Computed values

crystal; symmetry; system; theory; remark; result; measured
NiO₆WY; Pna2₁, orthorhombic; -; r²SCAN+U, harmonic, at constant volume; -; r2SCAN+U harmonic constant-volume heat capacity at 298 K 168.3 J/(mol K); -
BaNiO₆SrV; F4̄3m, cubic; -; PBEsol+DMFT; -; Sommerfeld constant 24.20 mJ/(mol K²); -
Ge₂NiPdPt₂; P3m1, trigonal; -1.5% strain applied along the [11̄00] axis; PBEsol+DMFT; -; Sommerfeld constant 5.442 mJ/(mol K²); -
beta-As₂O₆Zn₃; -; -; self-consistent phonons (a learned potential corrected by r²SCAN, on DFT's structure as the potential relaxed it when warm); -; "dynamical stabilization temperature (SCPH, r2SCAN-corrected potential) 0.0 K; σ^A (300 K, SCPH, r2SCAN-corrected MLIP, no zero-point motion) 0.24; lowest cell-doubling ω_static (SCPH, 300 K, r2SCAN-corrected MLP) 28 cm⁻¹; lowest static optical phonon frequency at Γ (SCPH, r²SCAN-corrected potential, 300 K) 28 cm⁻¹; lowest static phonon frequency in the supercell at 300 K (SCPH, r2SCAN-corrected potential) 28 cm⁻¹; SCPH phonon entropy Sph(300 K) from an ML potential with an r²SCAN correction 251 J/(mol K)"; -
La₃MgO; Pm3̄m, cubic; -; PET-OMAD-S (machine-learned potential); -; "lowest zone-center optical phonon frequency (negative if imaginary) 48.35 cm⁻¹; mean linear expansion coefficient α at 300 K 13.15 ×10⁻⁶ K⁻¹; overall Grueneisen parameter (T = 300 K) 1.408; isobaric heat capacity at 300 K 121.80 J/(mol K); standard entropy at 298.15 K 225.45 J/(mol K)"; -
glassy Ge₃₁Se₄₆S₂₃ (at.%); -; -; r²SCAN+rVV10; a learned potential made the glass; "vibrational entropy at 300 K 4.40 k_B per atom; E_ZPE 33.7 meV/atom"; -
glassy (TiO₂)₀.₇₁₈(Ta₂O₅)₀.₂₈₂; -; -; r²SCAN+rVV10; a learned potential made the glass; "vibrational entropy at 300 K 2.23 k_B per atom; E_ZPE 73.5 meV/atom"; -
Cu₃La₂NiSn₄; P4̄m2, tetragonal; -; r²SCAN; -; "E_above_hull 27 meV/atom; E_coh per atom 4.23 eV/atom; DOS(EF) 0.46 per eV per atom; bare electronic specific heat coefficient γ 11.0 mJ/(mol K²); mass density 7.84 g/cm³; SOC-corrected formation energy -0.505 eV/atom"; -
Ag5BiSe6; C2/m; -; r²SCAN; -; "E_above_hull 45 meV/atom; E_coh per atom 2.79 eV/atom; DOS(EF) 0.43 per eV per atom; bare electronic specific heat coefficient γ 12.2 mJ/(mol K²); mass density 7.44 g/cm³; SOC-corrected formation energy -0.116 eV/atom"; -
F₅InZn; C2/c, monoclinic; -; r²SCAN; -; "vibrational entropy S_vib at T = 50 K 17.5 J/(mol K); vibrational entropy S_vib at T = 100 K 57.4 J/(mol K); vibrational entropy S_vib at T = 200 K 131.6 J/(mol K); vibrational entropy S_vib at T = 298 K 188.3 J/(mol K); vibrational entropy S_vib at T = 600 K 300.3 J/(mol K); vibrational entropy S_vib at T = 1000 K 387.1 J/(mol K)"; -
M-O₄TaY; C2/c, monoclinic; -; GGA-PBEsol; -; "mean linear expansion coefficient α at 300 K 7.007 ×10⁻⁶ K⁻¹; overall Grueneisen parameter (T = 300 K) 1.300; isobaric heat capacity at 300 K 114.96 J/(mol K); standard entropy at 298.15 K 114.84 J/(mol K)"; "linear thermal expansion coefficient 10 10⁻⁶/K (polycrystal, 298 to 1673 K, push-rod dilatometry); O4TaY (M' monoclinic, P2/c): standard entropy 115.6 J/(mol K) (powder, 298 K, cryogenic heat capacity measurements)"
Ru7Al2; P-3m1; on the lattice of Fe7Al2; PBEsol+DMFT; -; Sommerfeld constant 27.279 mJ/(mol K²); -
Ag₃GeSn₂Te₆; C2/m, monoclinic; -; r²SCAN+rVV10; -; "E_above_hull 8 meV/atom; E_coh per atom 3.11 eV/atom; DOS(EF) 0.24 per eV per atom; bare electronic specific heat coefficient γ 7.0 mJ/(mol K²); mass density 7.32 g/cm³; SOC-corrected formation energy -0.145 eV/atom"; -
As₁₆Te₃; R3̄m, rhombohedral; -; r²SCAN+rVV10; -; "E_above_hull 31 meV/atom; E_coh per atom 2.94 eV/atom; DOS(EF) 0.09 per eV per atom; bare electronic specific heat coefficient γ 4.2 mJ/(mol K²); mass density 5.89 g/cm³; SOC-corrected formation energy 0.030 eV/atom"; -
As₂AuPd₅; Immm, orthorhombic; -; r²SCAN; -; "E_above_hull 42 meV/atom; E_coh per atom 4.00 eV/atom; DOS(EF) 0.41 per eV per atom; bare electronic specific heat coefficient γ 7.84 mJ/(mol K²); mass density 11.06 g/cm³; SOC-corrected formation energy -0.283 eV/atom"; -
AgErSi; P6̄2m, hexagonal; -; r²SCAN; -; "E_above_hull 0.0 meV/atom; DOS(EF) 0.13 per eV per atom; bare electronic specific heat coefficient γ 0.90 mJ/(mol K²); mass density 8.65 g/cm³"; -
Cu2AuSnSe4; I-42m; -; r²SCAN; -; "E_above_hull 55 meV/atom; E_coh per atom 3.32 eV/atom; DOS(EF) 0.51 per eV per atom; bare electronic specific heat coefficient γ 9.52 mJ/(mol K²); mass density 6.64 g/cm³; SOC-corrected formation energy -0.246 eV/atom"; -
Ca₃Ga₃Rh; C2/m, monoclinic; -; r²SCAN; -; "E_above_hull 24 meV/atom; E_coh per atom 3.50 eV/atom; DOS(EF) 0.60 per eV per atom; bare electronic specific heat coefficient γ 9.80 mJ/(mol K²); mass density 4.39 g/cm³"; -
Ga₄LaMn₃O₁₂; Im3̄, cubic; -; r²SCAN+U; -; "vibrational entropy S_vib at T = 50 K 14 J/(mol K); vibrational entropy S_vib at T = 100 K 74 J/(mol K); vibrational entropy S_vib at T = 200 K 220 J/(mol K); vibrational entropy S_vib at T = 298 K 356 J/(mol K); vibrational entropy S_vib at T = 600 K 654 J/(mol K); vibrational entropy S_vib at T = 1000 K 896 J/(mol K)"; -
CuPtZr₄; I422, tetragonal; -; r²SCAN; -; "E_above_hull 0.0 meV/atom; E_coh per atom 5.87 eV/atom; DOS(EF) 0.92 per eV per atom; bare electronic specific heat coefficient γ 12.96 mJ/(mol K²); mass density 8.79 g/cm³; SOC-corrected formation energy -0.480 eV/atom"; -
HfPd8; I4/mmm; -; PBEsol+DMFT; -; Sommerfeld constant 14.274 mJ/(mol K²); -
CuAu-ordered GaInSb₂; -; -; r²SCAN+rVV10; -; "vibrational entropy S_vib at T = 50 K 28.4 J/(mol K); vibrational entropy S_vib at T = 100 K 68.0 J/(mol K); vibrational entropy S_vib at T = 200 K 126.0 J/(mol K); vibrational entropy S_vib at T = 298 K 163.6 J/(mol K); vibrational entropy S_vib at T = 600 K 231.6 J/(mol K); vibrational entropy S_vib at T = 1000 K 282.4 J/(mol K)"; -
Ni₃Sn₂ co-doped with Au (3 of 12 Ni sites) and Zn (4 of 8 Sn sites); -; -; r²SCAN; it fails the test of stability; "relative formation volume -5.49 %; formation energy -0.174 eV/atom; ΔE vs. competing phases 0.065 eV/atom"; -
Ca₆PdRh₂; Immm, orthorhombic; -; r²SCAN; -; "E_above_hull 50 meV/atom; E_coh per atom 3.42 eV/atom; DOS(EF) 0.49 per eV per atom; bare electronic specific heat coefficient γ 10.35 mJ/(mol K²); mass density 3.81 g/cm³"; -
Mn5Si3-type Si₃Ti₅; -; -; r²SCAN; -; "isobaric heat capacity at 300 K 177.6 J/(mol K); specific heat (300 K) 0.550 J g⁻¹ K⁻¹; electronic contribution to the heat capacity 3.2 J/(mol K)"; heat capacity 187 J/(mol K) (298.15 K)
AsCo₂Te₂; P6₃/mmc, hexagonal; 2D slab, 3 ML; PBEsol+DMFT; -; Sommerfeld constant 7.345 mJ/(mol K²); -
AlOs₂Sc₃; P4/mmm, tetragonal; -; r²SCAN; -; "E_above_hull 30 meV/atom; E_coh per atom 5.83 eV/atom; DOS(EF) 0.45 per eV per atom; bare electronic specific heat coefficient γ 6.30 mJ/(mol K²); mass density 8.60 g/cm³; SOC-corrected formation energy -0.495 eV/atom"; -
AgAl₂AuTe₄; I4̄, tetragonal; -; r²SCAN+rVV10; -; "vibrational entropy S_vib at T = 50 K 76.8 J/(mol K); vibrational entropy S_vib at T = 100 K 157.6 J/(mol K); vibrational entropy S_vib at T = 200 K 268.8 J/(mol K); vibrational entropy S_vib at T = 298 K 341.6 J/(mol K); vibrational entropy S_vib at T = 600 K 477.6 J/(mol K); vibrational entropy S_vib at T = 1000 K 578.4 J/(mol K)"; -
AlCr₄Mo; F4̄3m, cubic; +1.5% strain applied along the [110] axis; PBEsol+DMFT; -; Sommerfeld constant 10.962 mJ/(mol K²); -
Ag₂BaSe₂SiTe₂; C2, monoclinic; -; r²SCAN+rVV10; -; "heat capacity Cv at 50 K 105.6 J/(mol K); heat capacity Cv at 100 K 151.2 J/(mol K); heat capacity Cv at 200 K 180.8 J/(mol K); heat capacity Cv at 298 K 189.6 J/(mol K); heat capacity Cv at 600 K 196.8 J/(mol K); heat capacity Cv at 1000 K 198.4 J/(mol K)"; -
Hf2NbMn9; R-3m; -; r²SCAN; -; "E_above_hull 118 meV/atom; E_coh per atom 4.01 eV/atom; DOS(EF) 0.72 per eV per atom; bare electronic specific heat coefficient γ 20.5 mJ/(mol K²); mass density 8.59 g/cm³; SOC-corrected formation energy 0.006 eV/atom"; -
Ag₅Ga₄Zn₂; C2/m, monoclinic; -; r²SCAN; -; "E_above_hull 54 meV/atom; E_coh per atom 2.58 eV/atom; DOS(EF) 0.25 per eV per atom; bare electronic specific heat coefficient γ 6.6 mJ/(mol K²); mass density 8.53 g/cm³"; -